Compound & Space group & Case & Theory & Remark & ω_max(Γ) [cm-1] & measured \\
\hline
NaPt2S3 & R-3m, #166 & - & r2SCAN+rVV10 & without LO-TO splitting & 358 & - \\
Pb2OF2 & P42/mcm & - & r²SCAN & without LO-TO splitting & 446 & - \\
NaFeAs & P4/nmm, #129 & - & PET-OMAD-S (machine-learned potential) & without LO-TO splitting & 304 & highest zone-centre phonon 281 cm⁻¹ (single crystal, polarised Raman scattering) \\
SrSi & Cmcm, #63 & - & PET-OMAD-S (machine-learned potential) & without LO-TO splitting & 355 & - \\
PbTeF6 & Fdd2, #43 & - & r²SCAN & without LO-TO splitting & 637 & - \\
diamond (C) & - & ε_[001] = +1.6%, uniaxial & PET-OMAD-S (machine-learned potential) & without LO-TO splitting & 1274 & unstrained C (diamond, Fd-3m): highest zone-centre phonon 1332 cm⁻¹ (single crystal, Raman) \\
rock salt TiN & Fm-3m, #225 & ε_[110] = -2.4%, uniaxial & SevenNet-0 (machine-learned potential) & without LO-TO splitting & 527 & - \\
PbMg2N2 & P-3m1, #164 & - & CHGNet 0.3.0+D3(BJ) (machine-learned potential) & without LO-TO splitting & 444 & - \\
rock salt AgI & - & - & r²SCAN & without LO-TO splitting & 58 & AgI (P63mc): highest zone-centre phonon 112 cm⁻¹ (nanostructure, Raman scattering) \\
Hf2ZrTiN4 & I4/mmm, #139 & - & PET-OMat-S (machine-learned potential) & without LO-TO splitting & 522 & - \\
β-HGaO2 & Pmn2_1, #31 & - & PET-OMAD-S (machine-learned potential) & without LO-TO splitting & 2186 & - \\
half-Heusler HfPdSn & F-43m, #216 & - & GGA-PBEsol & without LO-TO splitting & 193 & - \\
wurtzite CuI & - & - & GGA-PBEsol & without LO-TO splitting & 153 & CuI (F-43m): highest zone-centre phonon 133 cm⁻¹ (single crystal, 80 K, Raman) \\
ferroelectric LiTaO3 & R3c & - & GGA-PBEsol & without LO-TO splitting & 906 & - \\
Ti2CO & R-3m, #166 & - & MACE-MPA-0 (machine-learned potential) & without LO-TO splitting & 556 & - \\
Pt3S2Se4 & C2/m & -2.4% biaxial strain in the (001) plane & optB88-vdW & doubtful: it relaxed to a cell whose proportions differ from the given one's by over 8%; without LO-TO splitting & 323 & - \\